DFT results

According to r2SCAN, orthorhombic lanthanum yttrium oxide [Pnma] has a V/N of 15.3 Å³/atom. According to r2SCAN, LaRh2Bi2 [P21/m] has an electric field gradient V_zz at La of -3.95 ×10²¹ V/m², an EFG asymmetry (La) of 0.70, an abs(C_Q) for La of 19.7 MHz and a La NQR frequency ν_NQR (highest line) of 4.00 MHz. According to r2SCAN, V5B2Sb [I4/mcm] has a number of 3d electrons per vanadium atom in filled states of 4.0, a centre of gravity of the occupied V 3d states with respect to the Fermi energy of -2.05 eV, a number of 2p electrons per boron atom in filled states of 2.7, a centre of gravity of the occupied B 2p states with respect to the Fermi energy of -3.70 eV, a number of 5s electrons per antimony atom in filled states of 1.4 and a centre of gravity of the occupied Sb 5s states with respect to the Fermi energy of -11.12 eV. At the HSE06+D3 level, tetragonal LiO₂Br [P4₂/ncm] (biaxial ε_∥ = +2.4%, (001) plane) (remark: doubtful: two programs disagree under rev-vdW-DF2) shows a c-axis length of 9.463 Å. According to r2SCAN, tetragonal Ag₃NpF₈ [I4/mmm] has a Fermi-level density of states g(E_F) in the presence of SOC of 0.67 per eV per atom. According to r2SCAN, rhombohedral dimolybdenum carbide [R3̄m] has a Mo 4d projected DOS at the Fermi level (states/eV per Mo atom) of 0.67 and a C 2p projected DOS at the Fermi level (states/eV per C atom) of 0.095. At the r²SCAN+SOC level, electrons in monoclinic BaVO₂(AsO₄) [P2₁/c] (remark: The electrons are so heavy that they may hop rather than move in bands, which the calculation assumes) shows a Seebeck coefficient S at T = 300 K and doping concentration 1e+18 cm⁻³ of -743 μV/K, a Seebeck coefficient S at T = 300 K and doping concentration 1e+19 cm⁻³ of -544 μV/K, a Seebeck coefficient S at T = 300 K and doping concentration 1e+20 cm⁻³ of -346 μV/K and a Seebeck coefficient S at T = 300 K and doping concentration 1e+21 cm⁻³ of -144 μV/K. According to r2SCAN, tetragonal LaCo₈Si₅ [I4/mcm] has an electric field gradient V_zz at La of 1.34 ×10²¹ V/m², an EFG asymmetry (La) of 0.00, an abs(C_Q) for La of 6.67 MHz and a La NQR frequency ν_NQR (highest line) of 1.43 MHz. At the r2SCAN level, CuBC4N4 [P-43m] shows a root-mean-square displacement of Cu along one axis at 0 K of 0.056 Å, a root-mean-square displacement of B along one axis at 0 K of 0.063 Å, a root-mean-square displacement of C along one axis at 0 K of 0.073 Å and a root-mean-square displacement of N along one axis at 0 K of 0.081 Å. According to PBEsol, the Sb_Si defect (site 3 of 3) in orthorhombic pentaniobium trisilicide [Fmmm] (1/12 substitution) has an energy of substitution of 2.62 eV. At the HSE06+SOC level, electrons in WCoB [Pnma] shows a maximum S²σ/τ at 300 K of 0.79 ×10¹⁰ W/(m K² s), a maximum S²σ/τ at 600 K of 2.2 ×10¹⁰ W/(m K² s) and a maximum S²σ/τ at 900 K of 2.6 ×10¹⁰ W/(m K² s). At the PBE0 level, Ti2Pt2GeSi [R3m] shows a calculated minimum direct band gap of 2.724 eV. According to r²SCAN+U, LaMo3(BO3)4 [R32] has a ⟨μ_spin(Mo)⟩ including induced moments of 3 Bohr magnetons. At the HSE06+SOC level, holes in tetragonal zinc gallium telluride [P4̄2m] shows a Seebeck coefficient S at T = 300 K and doping concentration 1e+18 cm⁻³ of 457 μV/K, a Seebeck coefficient S at T = 300 K and doping concentration 1e+19 cm⁻³ of 273 μV/K, a Seebeck coefficient S at T = 300 K and doping concentration 1e+20 cm⁻³ of 123 μV/K and a Seebeck coefficient S at T = 300 K and doping concentration 1e+21 cm⁻³ of 37 μV/K. At the r2SCAN level, monoclinic rubidium indium pyrophosphate (100) [P2₁/c] (top layer O, then O and PO, from the bulk band edges) shows a VBM depth below vacuum of 7.81 eV. According to r2SCAN, rhombohedral Na₂Pd₃Sn₂ [R3̄m] has a Fermi-level density of states g(E_F) in the presence of SOC of 0.33 per eV per atom. At the r2SCAN level, tetragonal TiNbZn₂ [P4/mmm] shows an in-plane ρλ product of 8.683 10⁻¹⁶ Ω m² and a c-axis resistivity–mean free path product of 17.68 10⁻¹⁶ Ω m². According to HSE06+SOC, electrons in MgAl2Te3Se [P1] has a Seebeck coefficient S at T = 300 K and doping concentration 1e+18 cm⁻³ of -391 μV/K, a Seebeck coefficient S at T = 300 K and doping concentration 1e+19 cm⁻³ of -202 μV/K, a Seebeck coefficient S at T = 300 K and doping concentration 1e+20 cm⁻³ of -92 μV/K and a Seebeck coefficient S at T = 300 K and doping concentration 1e+21 cm⁻³ of -46 μV/K. At the r²SCAN+rVV10 level, rhombohedral tin ditelluride [R3̄m] shows a (ρλ)_max (worst transport axis) of 44.1 ×10⁻¹⁶ Ω m². At the r2SCAN level, orthorhombic Y₂NiAu [Amm2] shows an Y 4d projected DOS at the Fermi level (states/eV per Y atom) of 0.74, a Ni 3d projected DOS at the Fermi level (states/eV per Ni atom) of 0.26 and an Au 5d projected DOS at the Fermi level (states/eV per Au atom) of 0.047. At the r2SCAN level, tetragonal ScNiB₄ [I4/mmm] shows a volume-normalized absorption cross section of a small nanosphere in water (400–700 nm) of 16 μm²/μm³ and a volume-normalized absorption cross section of a small nanosphere in water (700–1350 nm) of 5.9 μm²/μm³. At the AM05 level, Hf6InBi [Pm-3] (on the lattice of Ti6InBi) shows a calculated energy gap of 0.00 eV. At the r²SCAN+rVV10 level, brucite magnesium hydroxide shows a shear modulus of elasticity of 45.6 GPa, a tensile modulus of 109 GPa, a Poisson's ratio of 0.20, a density of 2.47 g/cm3, a bulk modulus of 54.7 GPa and a universal elastic anisotropy index of 0.95. As measured, it has a shear modulus of 33.4 GPa (Brillouin elastic constants), a density of 2.39 g/cm³ (brucite, from specific gravity) and a bulk modulus of 42 GPa (quasi-hydrostatic compression). According to r2SCAN, Y3Sc2Al2N7 [I4/mmm] has a harmonic mean of the directional hole effective masses of 0.378 m0. At the r2SCAN level, orthorhombic Al₅As₃S₃ [Pmm2] (temp. 600 K) shows a lattice thermal conductivity (k_L) of 9.4 W m⁻¹ K⁻¹, a lattice thermal conductivity κ_l in the absence of isotopic disorder of 9.4 W m⁻¹ K⁻¹, a phonon thermal conductivity κ_ph in grains of size 100 nm of 5.1 W m⁻¹ K⁻¹, a phononic thermal diffusivity of 5.4 mm²/s, a volumetric specific heat at constant volume of 1.74 MJ/(m³ K) and an anharmonic phonon line width in % of frequency (heat-capacity-weighted average) of 1.5. According to HSEsol, stannite Cu2ZnSiTe4 [I-42m] has a V/N of 25.9 Å³/atom. At the r²SCAN+SOC level, holes in In2Se2S [I41md] shows a Seebeck coefficient S at T = 900 K and doping concentration 1e+18 cm⁻³ of 725 μV/K, a Seebeck coefficient S at T = 900 K and doping concentration 1e+19 cm⁻³ of 527 μV/K, a Seebeck coefficient S at T = 900 K and doping concentration 1e+20 cm⁻³ of 331 μV/K and a Seebeck coefficient S at T = 900 K and doping concentration 1e+21 cm⁻³ of 143 μV/K. At the r2SCAN level, hexagonal Sr₂PtAl₃ [P6₃/mmc] shows a CIELAB lightness L* of 76, an a* of -1, a CIELAB b* of -2 and a CIELAB chroma C* of 2. According to r²SCAN+SOC, monoclinic Cs₂Li₃Br₅ [C2/m] has a bandgap (r2SCAN, SOC included) of 5.12 eV. At the PBEsol level, tetragonal LaMnCoP₂ [I4̄m2] (keeping the SrMnCoP₂ lattice) shows a lowest optical-branch frequency at the BZ center (negative for an imaginary mode) of 114.4 cm^-1. According to r²SCAN+rVV10, monoclinic C₄H₁₂O₃P₂ [C2/c] has an electron effective mass along [010] of 0.60 m0, an effective electron mass at 5° to the a* axis of 0.61 m0 and an electron effective mass in a direction tilted 5 degrees from the c axis of 0.67 m0. According to PBEsol, orthorhombic HfTaGe [Ima2] has a lowest optical-branch frequency at the BZ center (negative for an imaginary mode) of 100.9 cm^-1, an e-ph coupling constant of 0.378 and an electronic mean free path at T = 300 K of 5.008 nm.